{"compound": "GdAg2", "space_group": "I4/mmm, #139", "expt.": "volume = 21.84 Å³/atom (diffraction)", "method": "r2SCAN+rVV10", "V/N [Å3/atom]": 21.3}
{"compound": "Cs2PdC2", "space_group": "P-3m1, #164", "method": "PET-OMAD-S (machine-learned potential)", "Hill-averaged shear modulus GH [GPa]": 11.68, "polycrystalline Young's modulus (Hill) [GPa]": 31.23, "C11 [GPa]": 31.58, "C12 [GPa]": 18.28, "C13 [GPa]": 10.66, "C33 [GPa]": 217.3}
{"compound": "ordered W0.25Mo0.75S2", "space_group": "Cm, #8", "system": "under uniaxial strain of +0.5% in the [001] direction", "method": "PBE+D3(BJ)", "longest S bond length in the first coordination shell [Å]": 2.412, "average transverse strain [%]": -0.108}
{"compound": "La3YSc4O12", "space_group": "Im-3m, #229", "method": "LDA", "hole effective mass mh* harmonically averaged over directions [m_0]": 0.704}
{"compound": "YScGa2N4", "space_group": "P4mm, #99", "method": "r²SCAN", "ρ_calc [g/cm^3]": 5.906, "mean NN distance [Å]": 2.030, "unit-cell edge length a [Å]": 3.284, "lattice parameter c [Å]": 8.585, "Ga-site bond length averaged over the 6 nearest neighbours [Å]": 2.221}
{"compound": "KNa2VO4", "space_group": "I-42m, #121", "system": "start: r²SCAN", "method": "G0W0@r2SCAN", "lowest direct r2SCAN+G0W0 bandgap [eV]": 6.87, "r2SCAN-based G0W0 direct–fundamental gap difference [eV]": 0.00}
{"compound": "Mn2VO4", "space_group": "Cmc21", "method": "r²SCAN", "heat of formation [eV atom⁻¹]": -2.23}
{"compound": "ordered In1.5Al0.5Se3", "space_group": "Pm, #6", "method": "r2SCAN+rVV10", "computed E_gap [eV]": 1.09}
{"compound": "α-Zr", "method": "LDA", "DOS within ~0.2 eV of EF [states/eV per atom]": 1.159, "mean Fermi velocity ⟨vF⟩ [10⁵ m/s]": 3.355}
{"compound": "Co2FeGa", "space_group": "Fm-3m, #225", "expt.": "formation enthalpy = -103.2 kJ/mol (powder, 298 K, high-temperature direct synthesis calorimetry)", "method": "r²SCAN", "heat of formation [eV atom⁻¹]": -0.25}
{"compound": "KYO2", "space_group": "R-3m", "method": "G0W0 with the Bethe-Salpeter equation (from r2SCAN)", "computed optical bandgap at the G0W0/BSE level [eV]": 5.85, "lowest G₀W₀-BSE excitation energy at Q = 0 [eV]": 5.92, "computed electron–hole binding energy counted in the optical gap E_opt [eV]": 0.70}
{"compound": "EuPdGe", "space_group": "Pnma", "method": "r²SCAN", "maximum local moment m_max [μ_B]": 6.71, "magnetization [T]": 0.00, "spin polarization ratio at the Fermi energy (absolute value) [%]": 0.0, "energy advantage of parallel spin alignment over the best alternative arrangement [meV per magnetic atom]": -7}
{"compound": "Sr3SnSe4", "space_group": "R3m", "system": "start: r²SCAN", "method": "G0W0@r2SCAN", "lowest direct r2SCAN+G0W0 bandgap [eV]": 1.68, "r2SCAN-based G0W0 direct–fundamental gap difference [eV]": 0.00}
{"compound": "Ta2Si", "space_group": "I4/mcm", "method": "GGA-PBEsol", "(ρλ)_c [10⁻¹⁶ Ω m²]": 16.11}
{"compound": "BaPdHg2", "space_group": "Cmcm, #63", "method": "r²SCAN", "ρ_calc [g/cm^3]": 10.30, "E_coh [eV atom⁻¹]": 2.35, "N(EF) [per eV per atom]": 0.46}
{"compound": "InGa3Al2P6", "space_group": "P-4m2", "method": "GGA-PBEsol", "low-frequency dielectric constant": 12.3}
{"compound": "Ga3IrS3", "space_group": "Cm, #8", "method": "HSE06", "computed minimum direct band gap [eV]": 2.98}
{"compound": "NiGeS", "space_group": "P2_1/c, #14", "method": "r²SCAN", "computed E_gap [eV]": 0.00}
{"compound": "Li5Mg", "space_group": "P-62m", "system": "(10-10) surface, 4.6 Å film", "method": "GGA-PBEsol", "computed E_gap [eV]": 0.00}
{"compound": "BaSrPt", "space_group": "R3m, #160", "method": "phonons alone in PBEsol, at 300 K", "electronic mean free path ℓ at T = 300 K [nm]": 15.6}
{"compound": "K2CoIrS4", "space_group": "P2/m", "method": "r2SCAN+rVV10", "V/N [Å3/atom]": 18.9}
{"compound": "γ-GaSe", "system": "free-standing 2D crystal, thickness 1 layer", "method": "MACE-MPA-0+D3(BJ) (machine-learned potential)", "energy of cleavage [J m⁻²]": 0.32}
{"compound": "zinc-blende ZnS", "system": "under biaxial strain of +3% in the (001) plane", "expt.": "ZnS (cubic, F-43m): thermal conductivity = 27 W/(m K) (single crystal, undoped); unstrained ZnS (F-43m): thermal conductivity = 27 W/(m K) (300 K)", "method": "GGA-PBEsol", "lowest Γ-point phonon frequency excluding acoustic modes (imaginary reported as negative) [cm^-1]": 263.8, "lattice thermal conductivity (κxx + κyy + κzz)/3 at 300 K [W/m-K]": 34.28, "phonon thermal conductivity perpendicular to the c-axis at 300 K [W/m-K]": 35.50, "c-axis component of the lattice thermal conductivity tensor at 300 K [W/m-K]": 31.84, "average lattice thermal conductivity of the isotopically pure crystal at 300 K [W/m-K]": 38.14}
{"compound": "SrCaMn2P4", "space_group": "Amm2", "method": "r²SCAN", "maximum local moment m_max [μ_B]": 3.64, "magnetization [T]": 0.00, "energy advantage of parallel spin alignment over the best alternative arrangement [meV per magnetic atom]": -540}
{"compound": "Rb2Ca(TeO3)2", "space_group": "R-3m", "method": "r²SCAN", "heat of formation [eV atom⁻¹]": -1.84}
{"compound": "TiWCuNi", "space_group": "F-43m, #216", "method": "GGA-PBE", "magnetization M [μB per atom]": 0.14}
{"compound": "ThW2O8", "space_group": "I4/m, #87", "method": "r²SCAN", "V/N [Å3/atom]": 19.4}
{"compound": "La3NiPt4", "space_group": "P-6, #174", "method": "r²SCAN", "ρ_calc [g/cm^3]": 11.96, "E_hull (compound itself excluded from the hull) [meV/atom]": 59, "E_coh [eV atom⁻¹]": 5.92, "N(EF) [per eV per atom]": 0.44}
{"compound": "BeZnS2", "space_group": "P3m1, #156", "system": "under uniaxial strain of +1% in the [0001] direction", "method": "GGA-PBEsol", "V/N [Å3/atom]": 16.8}
{"compound": "MnNiAl", "space_group": "P6_3/mmc, #194", "system": "under uniaxial strain of +1% in the [1-100] direction", "method": "GGA-PBE", "V/N [Å3/atom]": 12.7}
{"compound": "cubic LaH2", "system": "under biaxial strain of +0.5% in the (001) plane", "method": "GGA-PBE", "lowest Γ-point phonon frequency excluding acoustic modes (imaginary reported as negative) [cm^-1]": 794.5}
{"compound": "galena (PbS)", "system": "starting from the Pmmn structure", "expt.": "volume = 26.15 Å³/atom (diffraction)", "method": "r2SCAN+SOC", "V/N [Å3/atom]": 26.3}